Simulation summary

When CsMnFeSb2 in P42/mmc is calculated with r2SCAN meta-GGA, the largest atomic magnetic moment is 3.90 Bohr magnetons, the volume magnetization μ0M is 0.00 T, the absolute DOS spin polarization at EF is 0.0 % and the energy advantage of parallel spin alignment over the best alternative arrangement is -280 meV per magnetic atom. We ran r2SCAN meta-GGA on V₂Mg₃O₅ in P2₁/m, monoclinic and found that its largest atomic magnetic moment is 2.12 Bohr magnetons and its energy advantage of parallel spin alignment over the best alternative arrangement is -300 meV per magnetic atom. When EuRb₃O₃ in C2/m, monoclinic is calculated with r2SCAN meta-GGA (remark: the magnetic order is undecided), the largest atomic magnetic moment is 5.86 Bohr magnetons, the volume magnetization μ0M is 0.41 T and the energy advantage of parallel spin alignment over the best alternative arrangement is -0.2 meV per magnetic atom. When SnEu₂Cl₆ in P6̄2m, hexagonal is calculated with r2SCAN meta-GGA (remark: the magnetic order is undecided), the largest atomic magnetic moment is 6.88 Bohr magnetons, the volume magnetization μ0M is 0.73 T and the energy advantage of parallel spin alignment over the best alternative arrangement is 1 meV per magnetic atom. When VCrTe₂I in Pnma, orthorhombic is calculated with r2SCAN+rVV10, the largest atomic magnetic moment is 3.33 Bohr magnetons, the volume magnetization μ0M is 0.51 T and the energy advantage of parallel spin alignment over the best alternative arrangement is 1 meV per magnetic atom. We ran r2SCAN meta-GGA on TcLu₂O₅ in C2/m, monoclinic and found that its largest atomic magnetic moment is 1.22 Bohr magnetons, its volume magnetization μ0M is 0.00 T and its energy advantage of parallel spin alignment over the best alternative arrangement is -244.5 meV per magnetic atom. When U₂BN in P3̄m1, trigonal is calculated with r2SCAN meta-GGA, the largest atomic magnetic moment is 1.52 Bohr magnetons, the volume magnetization μ0M is 0.00 T, the absolute DOS spin polarization at EF is 0.0 % and the energy advantage of parallel spin alignment over the best alternative arrangement is -4.5 meV per magnetic atom. When Co₁₂Lu₂P₇ in P6̄, hexagonal is calculated with r2SCAN meta-GGA (remark: the magnetic order is undecided), the largest atomic magnetic moment is 1.23 Bohr magnetons, the volume magnetization μ0M is 0.30 T and the absolute DOS spin polarization at EF is 26 %. As measured, it has a saturation moment per atom of 0.19 μB. When Ra2VSi2O7Br in P4bm is calculated with r2SCAN+U, the largest atomic magnetic moment is 1.53 Bohr magnetons, the volume magnetization μ0M is 0.00 T and the energy advantage of parallel spin alignment over the best alternative arrangement is -3 meV per magnetic atom. We ran r2SCAN meta-GGA on CrTiB₄ in Pmma, orthorhombic (remark: the magnetic order is undecided) and found that its largest atomic magnetic moment is 1.98 Bohr magnetons, its volume magnetization μ0M is 0.45 T and its absolute DOS spin polarization at EF is 34 %. When Ir₃La₂Ca₃O₁₂ in P6̄2m, hexagonal is calculated with GGA-PBE, the largest atomic magnetic moment is 0.42 Bohr magnetons, the volume magnetization μ0M is 0.03 T, the absolute DOS spin polarization at EF is 4 % and the energy advantage of parallel spin alignment over the best alternative arrangement is -2.2 meV per magnetic atom. When double perovskite MoNiBa₂O₆ is calculated with HSE06 hybrid DFT, the largest atomic magnetic moment is 1.74 Bohr magnetons and the volume magnetization μ0M is 0.00 T. When it is measured, the ordered moment is 2.04 μB (for Ni, by neutron diffraction, on a powder).